According to DFT (r2SCAN), AuBe5-type LuCu5 (remark: metallic, and in good metals electrons carry most of the heat) has a B/G of 3.01, a longitudinal wave velocity of 4.33 km s⁻¹, a speed of sound (transverse waves) of 2.08 km s⁻¹, an average sound velocity of 2.33 km s⁻¹, a characteristic Debye temperature Θ of 290 K and a theoretical minimum κL of 0.82 W/(m·K).
At the DFT (r2SCAN) level, Y3Pt4In4 (Immm, no. 71) shows a G of 29.9 GPa, an E of 82.3 GPa, a Poisson's ratio of 0.38, a mass per unit volume of 10.5 g cm⁻³, a bulk modulus B of 111 GPa and an elastic anisotropy index Aᵁ of 1.1.
According to r2SCAN+rVV10 with HSE06 band edges, cubic cadmium selenide (110) covered by sodium chloride (110), fit 2 has a barrier height for holes going from NaCl to CdSe of -2.20 eV and a barrier height for electrons going from CdSe to NaCl of 3.10 eV.
According to r2SCAN+U, BaYFe4O7 (P21, no. 4) has a Vzz at the Ba nucleus of -8.20 ×10²¹ V/m², an EFG asymmetry parameter η at the Ba site of 0.35, a size of the Ba NMR quadrupolar coupling CQ of 46.8 MHz, a highest Ba NQR frequency of 23.9 MHz, a Vzz at the Y nucleus of 2.61 ×10²¹ V/m² and an EFG asymmetry parameter η at the Y site of 0.51.
According to DFT (r2SCAN), Co2Sn3 (C2/c, no. 15) has a G of 45 GPa and an E of 116 GPa.
According to DFT (r2SCAN), HoPtIn (P-62m) (remark: metallic, and in good metals electrons carry most of the heat) has an electronic part of the thermal conductivity at 300 K derived from the electrical resistivity via the W–F law of 17 W/(m·K), a B/G of 3.20, a longitudinal wave velocity of 3.60 km s⁻¹, a speed of sound (transverse waves) of 1.69 km s⁻¹, an average sound velocity of 1.90 km s⁻¹, a characteristic Debye temperature Θ of 204 K and a theoretical minimum κL of 0.51 W/(m·K).
At the r2SCAN+rVV10 with HSE06 band edges level, substitutional As on the Se site in Na3SiSe4 (P21/c, no. 14) (4e site (0.48, 0.15, 0.22)) shows an emission bandwidth at 300 K for hole capture by a center of charge -1 of 0.40 eV.
At the DFT-PBEsol level, Cd3MgS2Te2 (Pmm2, no. 25) (under biaxial strain of -0.8% in the (100) plane) shows an average volume per atom of 28 Å^3/atom.
At the r2SCAN+D3(BJ)-ATM level, Hf3SnO8 (I-42m, no. 121) (+3.6% biaxial strain in (001), no Poisson relaxation) shows a lowest zone-center optical phonon frequency (negative if imaginary) of 29.73 cm-1, a mean electronic dielectric constant ε∞ of 4.752, an orientationally averaged refractive index in the long-wavelength limit of 2.180 and a birefringence Δn (ne − no) of -0.139.
According to r2SCAN+rVV10, TbPo (Fm-3m, no. 225) has an ε2^inter(0.5 eV) of 9.4, an ε2^inter(0.75 eV) of 5.2, an ε2^inter(1 eV) of 4.3, an ε2^inter(1.25 eV) of 3.7, an ε2^inter(1.5 eV) of 3.6 and an ε2^inter(2 eV) of 3.4.
According to r2SCAN with HSE06 band edges, substitutional Cl on the O site in MgZn3O4 (Cm, no. 8) (position 2a, x/a = 0.31, y/b = 0, z/c = 0.3) has a (+1/0) level relative to the valence band maximum of 3.02 eV and a (+1/0) level's depth below the conduction band minimum of 0.05 eV.
According to r2SCAN+rVV10, YIn3Se6 (P21/m) has an electron effective mass of 0.13 m₀.
At the r2SCAN+D4 level, LaSiC6 (P6/mmm, no. 191) shows a heat of formation of -0.2 eV per atom.
At the DFT (r2SCAN) level, ZrNbB4 (Immm, no. 71) shows an ε2^inter(3 eV) of 13 and an ε2^inter(5 eV) of 10.
At the r2SCAN+U level, LaCrGeO5 (Pbam, no. 55) shows a size of the Cr NMR quadrupolar coupling CQ of 3.98 MHz, a highest Cr NQR frequency of 1.99 MHz, a Vzz at the Ge nucleus of 3.58 ×10²¹ V/m², an EFG asymmetry parameter η at the Ge site of 0.31, a size of the Ge NMR quadrupolar coupling CQ of 17.0 MHz and a highest Ge NQR frequency of 2.80 MHz.
According to DFT (r2SCAN), Y4Pd6Pt7 (Im-3m) has a Vzz at the Y nucleus of 3.21 ×10²¹ V/m², an EFG asymmetry parameter η at the Y site of 0.00, a Vzz at the Pd nucleus of -6.90 ×10²¹ V/m², an EFG asymmetry parameter η at the Pd site of 0.00, a size of the Pd NMR quadrupolar coupling CQ of 110 MHz and a highest Pd NQR frequency of 33.0 MHz.
According to DFT (r2SCAN), Sr2LaPtO6 (P21/c, no. 14) (temperature: 300 K) has a frequency at 50% cumulative lattice thermal conductivity of 48 cm-1 and a frequency at 90% cumulative lattice thermal conductivity of 134 cm-1.
At the DFT (r2SCAN) level, RhVO4 (I41md, no. 109) shows an average ion-clamped dielectric constant of 15.58.
At the DFT-PBEsol level, InGa3PAs3 (Amm2, no. 38) shows a lowest zone-center optical phonon frequency (negative if imaginary) of 41.96 cm-1, a Tr(κL)/3 at 300 K of 16.41 W/(m·K) and a mean κ_lat of the monoisotopic crystal at T = 300 K of 16.54 W/(m·K).
When RbCr(SO4)2 (P-3) is measured, the saturation moment per atom is 0.25 μB (powder, 1.8 K, magnetisation against field). According to r2SCAN+U, RbCr(SO4)2 (P-3) has a net magnetization of 0.2 μB per atom.
According to PET-OMat-S (machine-learned potential), Rb4Mg2SnSi (Amm2, no. 38) (remark: without LO-TO splitting) has an ω_max(Γ) of 338 cm-1.
At the r2SCAN+U level, MnVF5(001) (C2/c, no. 15) (terminated by a half layer of MnF, with F beneath) shows a perpendicular relaxation of the outermost fluorine atoms away from the slab's central plane of -0.07 Å and a perpendicular relaxation of the outermost manganese atoms away from the slab's central plane of -1.09 Å.
Measurements on NbSi2 (P6222) find a formation enthalpy of -134.2 kJ/mol. According to DFT (r2SCAN), C11b NbSi2 (I4/mmm) has a heat of formation of -0.4 eV per atom.
At the r2SCAN + SOC level, negative charge carriers (e⁻) in Sn2TeS6 (P-31m, no. 162) (remark: The undoped crystal's own electrons and holes change the coefficient by 10 μV/K or more up to 10¹⁸ per cm³ at 900 K, and the second set's often at heavier doping and lower temperature too. Those values hang on the gap, and on giving electrons and holes the same relaxation time. r2SCAN usually makes a gap too narrow. HSE06 gives these bands a gap of 1.36 eV) shows a maximum PF/τ at 300 K of 19 ×10¹⁰ W/(m K² s), a maximum PF/τ at 600 K of 51 ×10¹⁰ W/(m K² s) and a maximum PF/τ at 900 K of 76 ×10¹⁰ W/(m K² s).
At the DFT (r2SCAN) level, M'-LuTaO4 (P2/c) (+0.75% biaxial strain in the (010) plane) shows a harmonic mean of the directional hole effective masses of 1.681 m₀, a 50th-percentile optical transition energy of 9.231 eV, a strain energy per atom of 1.300 meV/atom and a half-trace of the in-plane stress tensor (compression negative) of 2.762 GPa.
According to PET-MAD-S 1.6 (machine-learned potential), Pd4CuIn3 (P4/mmm, no. 123) has a bulk modulus B0 of 122 GPa.
According to r2SCAN+rVV10 with HSE06 band edges, a S vacancy in Tl3Cu3Ta2S8 (C2, no. 5) (4c site at fractional coordinates (0.17, 1.0, 0.93), growth optimized for forming this defect) (remark: further charges may be stable) has a defect formation enthalpy with the Fermi energy at midgap of 2.67 eV.
At the Boltzmann equation in PET-OMat, on a structure that the potential relaxed and DFT didn't, with Sc's mass set to 96 level, RbNaScMoO4 (R3m, no. 160) (temperature: 300, mass of: Sc, mass: 96.0) shows an average lattice thermal conductivity at 300 K from the Boltzmann transport equation (machine-learned potential, mass of one element changed) of 6.67 W/(m·K), a lattice thermal conductivity along the most conductive direction at 300 K from the Boltzmann transport equation (machine-learned potential, atomic mass of one element changed) of 8.70 W/(m·K), a phonon thermal conductivity κph in the lowest-κ direction at 300 K, from the Boltzmann equation with an ML potential and a modified mass for one element of 2.62 W/(m·K), a lattice thermal conductivity anisotropy ratio κ_max/κ_min at 300 K (BTE, machine-learned potential, one element's mass changed) of 3.32, an average κL at 300 K without isotope scattering (MLIP, BTE, one element's mass altered) of 6.81 W/(m·K) and a phonon ⟨Γ/ω⟩ at 300 K (MLIP, BTE, modified mass for one element) of 2.57 %.
At the DFT (r2SCAN) level, La3PdPt2 (R-3c, no. 167) shows a width of the energy range where the principal components of Re ε differ in sign of 0.00 eV and an interband ε2 averaged over 800–2500 nm of 27.
According to hybrid DFT (HSE06), C on O's site in Sr2Ge3O8 (C2/m) (site 4i at 0.09 0 0.4) has a (+4/+2) level relative to the valence band maximum of 2.77 eV, a (+4/+2) level's depth below the conduction band minimum of 1.89 eV, a (+2/+1) level relative to the valence band maximum of 2.77 eV, a (+2/+1) level's depth below the conduction band minimum of 1.89 eV, a (-1/-2) level relative to the valence band maximum of 3.82 eV and a (-1/-2) level's depth below the conduction band minimum of 0.84 eV.
According to r2SCAN with hybrid band edges, the gallium nitride/amorphous Ga0.9Nb0.1O1.6 interface (remark: a learned potential made the glass) has a barrier height for holes going from GaN to Ga0.9Nb0.1O1.6 of 1.406 eV.
According to r2SCAN+rVV10 with HSE06 band edges, rubidium calcium fluoride (100) covered by silica (001) (I-42d) has a barrier height for holes going from SiO2 to RbCaF3 of -0.186 eV and a barrier height for electrons going from RbCaF3 to SiO2 of -1.08 eV.